Simulation summary

At the GGA-PBE level, CdHg2ZnS4 (space group Cm) (+4.5% shear strain between [010] and [100]) shows an energy relative to the unstrained cell of 2.202 meV/atom and a shear stress of 0.633 GPa.
At the r²SCAN+rVV10 level, TcCo3P2 (space group P21/m) shows a volume of 11.1 Å³/atom.
At the HSE level, NaSbO3 (space group Pm-3m) shows a net moment of 0.00 μB/atom.
At the r²SCAN level, BaCdSbH (space group P-3m1) shows an energy of formation of -0.75 eV/atom.
At the GGA-PBE level, cubic ZrC shows a volume of 13.0 Å³/atom. When it is measured, the volume is 12.98 Å³/atom (298 K, diffraction).
At the r²SCAN, for the best-conducting or the mean polarisation level, SrIn2Sn (space group P4/mmm) shows an energy of the lowest plasmon for the best-conducting or the mean polarisation of 11.84 eV.
At the GGA-PBEsol level, BeZn2S3 (space group P3m1) ((10-10)-plane biaxial strain: +3%, cell clamped out of plane) shows a hole mass (harmonic mean over directions) of 0.440 m_e, an energy relative to the unstrained cell of 17.90 meV/atom and a mean in-plane stress, positive in tension of 5.308 GPa.
At the r²SCAN+rVV10, averaged at 300 K level, GaS (space group C2/m) shows a mean hole mass of 0.40 mₑ.
At the r²SCAN+D4 level, ZnWO2Cl4 (space group Cm) shows an energy of formation of -1.65 eV/atom.
According to r²SCAN, Heusler Ni2TiIn has a net moment of 0.00 μB/atom.
According to r²SCAN+U, LiV2O5 (space group P4/nmm) has a largest atomic moment of 0.64 μB, a magnetisation of 0.00 T and a lead of parallel spins over the best other order of -19 meV per magnetic atom.
At the GGA-PBE level, LaRuSi (space group P4/nmm) shows a net moment of 0.00 μB/atom.